compound; symmetry; system; experiment; theory; remark; result
HfRhBi; F-43m; on the lattice of HfRhSb; -; PBEsol; doubtful; "mean electronic dielectric constant ε∞ 18.48; mean long-wavelength refractive index 4.299"
Ca₂WSe₅; C2, #5; -; -; r2SCAN; doubtful; "mean electronic dielectric constant ε∞ 7.730; mean long-wavelength refractive index 2.780"
LaInCN2O2; P3m1; -; -; LDA; -; "mean electronic dielectric constant ε∞ 4.852; mean long-wavelength refractive index 2.203; extraordinary minus ordinary refractive index 0.367"
Ca₄H₆BrCl; C2/m, #12; -; -; r2SCAN; -; "mean electronic dielectric constant ε∞ 4.276; mean long-wavelength refractive index 2.068"
Mg₃O₂Se; Immm, #71; -; -; PBEsol; doubtful; "mean electronic dielectric constant ε∞ 4.710; mean long-wavelength refractive index 2.170"
ordered MgS₀.₂₅Se₀.₅Te₀.₂₅; P4̄m2, #115; -; -; EV93; -; "mean electronic dielectric constant ε∞ 4.383; mean long-wavelength refractive index 2.094; extraordinary minus ordinary refractive index -0.004"
gamma-Ge₃N₄; Fd3̄m, #227; -; refractive index = 2.4 (Brillouin scattering combined with laser ultrasonics); r2SCAN+D3(BJ); -; "mean electronic dielectric constant ε∞ 6.246; mean long-wavelength refractive index 2.499; extraordinary minus ordinary refractive index 0.000"
ordered RbAuSe₀.₅Te₀.₂₅S₀.₂₅; Imm2, #44; under 4 GPa; -; r2SCAN; -; "mean electronic dielectric constant ε∞ 5.245; mean long-wavelength refractive index 2.290"
Sr₂Ta₂O₇; Cmcm, #63; under 20 GPa; -; EV93; -; "mean electronic dielectric constant ε∞ 4.466; mean long-wavelength refractive index 2.113"
Cd₂Zn₄S₂TeSe₃; C2, #5; at the lattice parameters of Mg₂Zn₄S₂TeSe₃; -; PBEsol; doubtful; "mean electronic dielectric constant ε∞ 7.456; mean long-wavelength refractive index 2.731"
chalcopyrite ZnSiAs₂; -; under 2 GPa; "ZnSiAs2 (I-42d) at ambient pressure: electronic permittivity = 10.475 (along c); ZnSiAs2 (chalcopyrite, I-42d) at ambient pressure: refractive index = 3.19 (at 10600 nm)"; PBEsol; doubtful; "mean electronic dielectric constant ε∞ 12.72; mean long-wavelength refractive index 3.566"
CsY2TlTe4; P-6m2; -; -; HLE16; -; "mean electronic dielectric constant ε∞ 6.115; mean long-wavelength refractive index 2.473"
ordered CaMg₁.₅Cd₀.₅Sb₂; Cm, #8; -; -; PBEsol; doubtful; "mean electronic dielectric constant ε∞ 12.11; mean long-wavelength refractive index 3.480"
Na2La2Se3S; Cm; -; -; r2SCAN+D3(BJ)-ATM; -; "mean electronic dielectric constant ε∞ 5.172; mean long-wavelength refractive index 2.274"
ZnInGaTe₄; I4̄, #82; -; -; r2SCAN; doubtful; "mean electronic dielectric constant ε∞ 8.876; mean long-wavelength refractive index 2.979"
K₂BiIO₆; Fm3̄m, #225; -; -; PBEsol; -; "mean electronic dielectric constant ε∞ 5.598; mean long-wavelength refractive index 2.366; extraordinary minus ordinary refractive index 0.000"